Q: What does hybrid DFT (HSE06) give for V_Mg in triclinic calcium magnesium pyrophosphate (CaMgP2O7) (P-1, triclinic)?
A: The transition level ε(2+/+) measured from the VBM is 0.31 eV, the transition level ε(2+/+) measured down from the CBM is 6.91 eV, the transition level ε(-/2-) measured from the VBM is 1.39 eV and the transition level ε(-/2-) measured down from the CBM is 5.83 eV.

Q: What does N12 give for Sb_Te in tetragonal Na5CuO2Te (P4/mmm, tetragonal) (substitution level 1/4) (remark: doubtful: it includes the strain energy of another functional's geometry)?
A: The energy of substitution is 2.33 eV.

Q: What does DFT (r2SCAN) give for rhombohedral NaAg2InCl6 (R3, rhombohedral) ((0001) biaxial strain, ε = -4.5%)?
A: The static k value is 7.5.

Q: What does r2SCAN+U give for rhombohedral MgV(CO3)2 (R-3, rhombohedral)?
A: The effective mass of holes in the a–b plane is 36 m_0.

Q: What does HSEsol give for the (110) surface of Zr3ZnN (Cmcm) (12.7 Å film)?
A: The calculated E_gap is 0.00 eV.

Q: What does DFT (r2SCAN) give for tetragonal Sc2FeCuC (P4/mmm, tetragonal)?
A: The electric field gradient (EFG) V_zz at copper nuclei is 0.39 ×10²¹ V/m², the η_Q(Cu) is 0.00, the magnitude of e²qQ/h at the Cu site is 2.08 MHz, the frequency of the uppermost Cu NQR line is 1.04 MHz, the electric field gradient (EFG) V_zz at carbon nuclei is -1.81 ×10²¹ V/m² and the η_Q(C) is 0.00.

Task: estimate the DFT (r2SCAN) result for orthorhombic Ba3Pd3Zn (Cmcm, orthorhombic).
Answer: electric field gradient (EFG) V_zz at zinc nuclei 8.30 ×10²¹ V/m², η_Q(Zn) 0.77, magnitude of e²qQ/h at the Zn site 24.5 MHz and frequency of the uppermost Zn NQR line 6.72 MHz

Q: What does DFT (r2SCAN) give for monoclinic AgCoSe4 (P2/m, monoclinic)?
A: The wavelength of the reflectance dip is 520 nm and the reflectivity at the bottom of the spectral dip is 43 %.

Task: estimate the DFT (r2SCAN) result for tetragonal La2PdPt3Zn4 (P-4m2, tetragonal).
Answer: ω_p 4.17 eV, Fermi velocity v_F (rms) 5.51 ×10⁵ m/s, product of resistivity and mean free path 16.3 ×10⁻¹⁶ Ω m², ω_p,min 3.60 eV, largest principal value of ω_p 4.43 eV and product of resistivity and electron mean free path along the most favourable axis 14.2 ×10⁻¹⁶ Ω m²

Q: What does r2SCAN+rVV10 shifted to the HSE06 gap give for monoclinic Cs2Cu2ThTe4 (C2/m, monoclinic)?
A: The refractive index extrapolated to infinite wavelength is 2.69, the electronic contribution to the dielectric constant is 7.22, the n at 589 nm is 3.11, the static electronic birefringence is 0.291, the birefringence at 589 nm is 0.611 and the direct optical absorption onset E_onset at 1 μm⁻¹ is 1.58 eV.

Task: estimate the r2SCAN+rVV10 result for triclinic C10H16Cl4N6Pd (P-1, triclinic).
Answer: stiffness matrix element C45 0.3 GPa, stiffness matrix element C46 -1.8 GPa and stiffness matrix element C56 3.3 GPa

Q: What does r2SCAN+rVV10 with HSE06 band edges give for Fm-3m Mg2Si(110) on Cmc21 ZrGeTe4(010), fit 2?
A: The barrier height for holes going from Mg2Si to ZrGeTe4 is -0.316 eV and the barrier height for electrons going from ZrGeTe4 to Mg2Si is -0.417 eV.

Task: estimate the r2SCAN and r2SCAN+rVV10 result for monoclinic molybdenum trioxide (MoO3) (Pc, monoclinic) (remark: signs depend on the cell's orientation).
Answer: r42 31.2 pm/V, r62 -30.0 pm/V, r33 22.4 pm/V, r53 -19.1 pm/V, r23 18.1 pm/V and r13 9.29 pm/V

Task: estimate the BEEF-vdW result for rhombohedral YNiCuZn (R3m, rhombohedral).
Answer: density of states N(E) averaged over approximately E_F ± 0.2 eV 0.584 states/eV per atom and average Fermi velocity 5.128 10⁵ m/s

Q: What does r2SCAN+rVV10 give for orthorhombic C12H8N2O4Zn (Fdd2, orthorhombic)?
A: The n(N 2p) per atom summed over filled states is 3.7, the nitrogen 2p band centre (filled states only, valence band top at zero) is -4.64 eV, the n(H 1s) per atom summed over filled states is 0.7, the hydrogen 1s band centre (filled states only, valence band top at zero) is -5.92 eV, the n(Zn 3d) per atom summed over filled states is 10 and the zinc 3d band centre (filled states only, valence band top at zero) is -4.18 eV.

Q: What does hybrid DFT (HSE06) give for SrPt2As2 (P4/nmm)?
A: The calculated E_gap is 0.00 eV.
Experimentally, it has a band gap of 0 eV (CaBe2Ge2 type, a metal, no gap).

Task: estimate the DFT (r2SCAN) result for tetragonal Pd2AuAl2 (P4/mbm, tetragonal).
Answer: interband ε_2 at 0.5 eV 43, interband ε_2 at 0.75 eV 27, interband ε_2 at 1 eV 24, interband ε_2 at 1.25 eV 20, interband ε_2 at 1.5 eV 19 and interband ε_2 at 2 eV 12

Q: What does r2SCAN+D3(BJ) give for neutral F_i in monoclinic Pt3SnSeS7 (Cm, monoclinic) (24-atom host supercell, chemical potentials taken from the elemental phases)?
A: The defect formation enthalpy ΔH_f is -0.60 eV.

Q: What does DFT (r2SCAN) give for hexagonal MgZnGa (P-6m2, hexagonal)?
A: The reflectivity at 450 nm is 64 %, the reflectivity at 550 nm is 83 %, the reflectivity at 633 nm is 79 % and the reflectivity at 650 nm is 78 %.

Q: What does DFT (r2SCAN) give for hexagonal Mo2Fe3Ni (P6_3/mmc, hexagonal)?
A: The enthalpy of formation is 0.11 eV per atom.

Q: What does r2SCAN+U give for spinel zinc cobaltite (at a temperature of 600 K)?
A: The frequency below which phonons contribute 50% of κ_L in 100 nm grains is 129 cm-1 and the frequency below which phonons contribute 90% of κ_L in 100 nm grains is 338 cm-1.

Q: What does DFT (r2SCAN) give for tetragonal Pd2TiSb (P4/mmm, tetragonal)?
A: The density of states at the Fermi level with spin-orbit coupling is 0.50 per eV per atom.

Task: estimate the DFT (r2SCAN) result for rhombohedral CaZr(SO4)3 (R3c, rhombohedral).
Answer: largest linear electro-optic coefficient 2.26 pm/V, largest EO figure of merit n³r 8.85 pm/V and highest n³r normalized by the relative permittivity in the field direction 1.21 pm/V

Q: What does r2SCAN with HSE06 band edges give for V_Ba in orthorhombic BaZnTe2O7 (Ama2, orthorhombic) (in the growth regime where the defect forms most readily) (remark: further charges may be stable)?
A: The formation energy at the VBM for charge state +1 is 5.98 eV, the formation energy at the VBM for charge state 0 is 5.75 eV and the formation energy at the VBM for charge state -2 is 6.67 eV.

Q: What does r2SCAN+rVV10 give for triclinic C15H16N5O3 (P-1, triclinic)?
A: The electron effective mass along a is 21 m_0.

Task: estimate the r2SCAN+U and HSE06 result for orthorhombic iron oxyfluoride (FeOF) (Pmn2_1, orthorhombic) (remark: signs depend on the cell's orientation).
Answer: piezoelectric constant e15 -0.66 C m⁻², piezoelectric constant e24 0.59 C m⁻², piezoelectric constant e31 -0.69 C m⁻², piezoelectric constant e32 0.56 C m⁻² and piezoelectric constant e33 0.70 C m⁻²

Q: What does DFT (r2SCAN) give for monoclinic rhenium dinitride (ReN2) (P2_1/c, monoclinic)?
A: The Pugh ratio (K/G) is 1.51, the v_l is 7.62 km/s, the transverse sound velocity is 4.52 km/s, the average sound velocity is 5.00 km/s, the Debye temperature is 717 K and the minimum lattice thermal conductivity is 2.1 W m⁻¹ K⁻¹.

Task: estimate the DFT (r2SCAN) result for orthorhombic ordered Ba1.5Sr1.5Au2 (Amm2, orthorhombic).
Answer: average Ba Bader charge 1.11 e, average Sr Bader charge 0.94 e and average Au Bader charge -1.54 e

Q: What does DFT (r2SCAN) give for NbS (I41md)?
A: The V/N is 15.6 A^3/atom.
When NbS (P-6m2) is measured, the volume is 15.55 Å³/atom (diffraction).

Task: estimate the DFT (r2SCAN) result for rhombohedral YMgScZrO6 (R3, rhombohedral).
Answer: enthalpy of formation -3.59 eV per atom

Q: What does r2SCAN with spin–orbit coupling give for holes in monoclinic Cu2HgGeTe2Se2 (C2, monoclinic) (remark: The undoped crystal's own electrons and holes change the coefficient by 10 μV/K or more up to 10¹⁹ per cm³ at 300 K, up to 10²⁰ at 600 K and up to 10²⁰ at 900 K, and the second set's often at heavier doping and lower temperature too. Those values, of which some even have their sign reversed, hang on the overlap, and on giving electrons and holes the same relaxation time. r2SCAN can close a real gap. HSE06 gives these bands a gap of 0.34 eV)?
A: The maximum PF/τ at 300 K is 7.7 ×10¹⁰ W/(m K² s), the maximum PF/τ at 600 K is 28 ×10¹⁰ W/(m K² s) and the maximum PF/τ at 900 K is 50 ×10¹⁰ W/(m K² s).

Task: estimate the r2SCAN+rVV10 shifted to the HSE06 gap result for orthorhombic AgTe3I (Pmna, orthorhombic).
Answer: calculated absorption onset relative to the band gap 0.42 eV, direct optical absorption onset E_onset at 10 μm⁻¹ 2.35 eV, direct-transition absorption coefficient α(589 nm) 2.5 per μm and photovoltaic efficiency limit of a 0.5 μm film from direct optical transitions 19.4 %